First-principles data

strontium vanadium oxide Sr3V5O12 (I4_1/acd) | r2SCAN+U | nearest neighbours (V–O): 1.78 Å | nearest neighbours (Sr–O): 2.47 Å
Zr2FeZn intermetallic (P4/mmm) | r²SCAN | states at the Fermi level per eV per atom of its element (Zr 4d): 0.55 | states at the Fermi level per eV per atom of its element (Fe 3d): 0.64 | states at the Fermi level per eV per atom of its element (Zn 3d): 0.013
Ru5Ir intermetallic (Cm) | r²SCAN | resistivity times mean free path along worst axis: 6.14 ×10⁻¹⁶ Ω m²
cubic Rb2S | r2SCAN+rVV10 | mean on site force constant (Rb): 31 N/m | mean on site force constant (S): 47 N/m
TiCuZnSn intermetallic (Pmmm) | r²SCAN | electrons per atom (filled shells, Ti 3d): 3.2 | band centre from the Fermi level (filled shells, Ti 3d): -1.64 eV | electrons per atom (filled shells, Cu 3d): 9.7 | band centre from the Fermi level (filled shells, Cu 3d): -3.15 eV | electrons per atom (filled shells, Zn 3d): 9.9 | band centre from the Fermi level (filled shells, Zn 3d): -7.58 eV
Ag2GeS3 (Cmc21) | r2SCAN+rVV10 | density: 4.85 g/cm³ | energy above competing phases: 13 meV/atom | cohesive energy: 3.55 eV/atom [measured: density 4.828 g/cm³ (orthorhombic, calculated from lattice parameters, X-ray)]
niobium tungsten silicide NbW2Si6 (C222) | r²SCAN | bulk modulus: 218 GPa
BaSrCa2 intermetallic (F-43m) | r²SCAN | elastic constant (C11): 18.5 GPa | elastic constant (C12): 10.7 GPa | elastic constant (C44): 14.7 GPa
W3Mo2Cr intermetallic (Cmmm) | r²SCAN | site moments (Cr): 0.28 μB
hafnium niobium oxide HfNbO4 (P2_1/c) | r²SCAN | elastic constant (C44): 127 GPa | elastic constant (C55): 70.1 GPa | elastic constant (C66): 173 GPa | elastic constant (C15): 26.2 GPa | elastic constant (C25): -12.0 GPa | elastic constant (C35): 4.9 GPa
francium protactinium sulfide Fr2Pa2S5 (Cmce) | r2SCAN+rVV10 | energy above hull: 0.0 meV/atom | density: 7.03 g/cm³ | formation energy with spin-orbit coupling: -1.822 eV/atom
In2Te5 (I4/m), at 300 K | r2SCAN+rVV10 | lattice thermal conductivity: 2.5 W/(m K) | isotopically pure lattice thermal conductivity: 2.5 W/(m K) | lattice thermal conductivity in 100 nm grains: 1.6 W/(m K) | lattice thermal diffusivity: 2.1 mm²/s | isochoric heat capacity: 1.17 MJ/(m³ K) | heat capacity weighted anharmonic linewidth percent of frequency: 1.7 [measured: In2Te5 (C2/c): thermal conductivity 0.411 W/(m K) (along c, 300 K, less the electrons' part, PPMS two-probe thermal transport)]
Dy2SiO4Se (Pbcm) | r²SCAN | volume: 14.0 Å³ per atom
RbNdO2 (R-3m), electrons | HSE06 | Seebeck coefficient at 600 K (doping 1e+18 per cm³): -621 μV/K | Seebeck coefficient at 600 K (doping 1e+19 per cm³): -423 μV/K | Seebeck coefficient at 600 K (doping 1e+20 per cm³): -231 μV/K | Seebeck coefficient at 600 K (doping 1e+21 per cm³): -81 μV/K
Nb3CS3 (P2_1/m) | r²SCAN | permittivity at 633 nm (ε1): 4.1 | permittivity at 633 nm (ε2): 21
B2 YbAg(110) surface, outermost layer YbAg, subsurface YbAg | r²SCAN | tensile surface stress averaged over directions: 0.4 N/m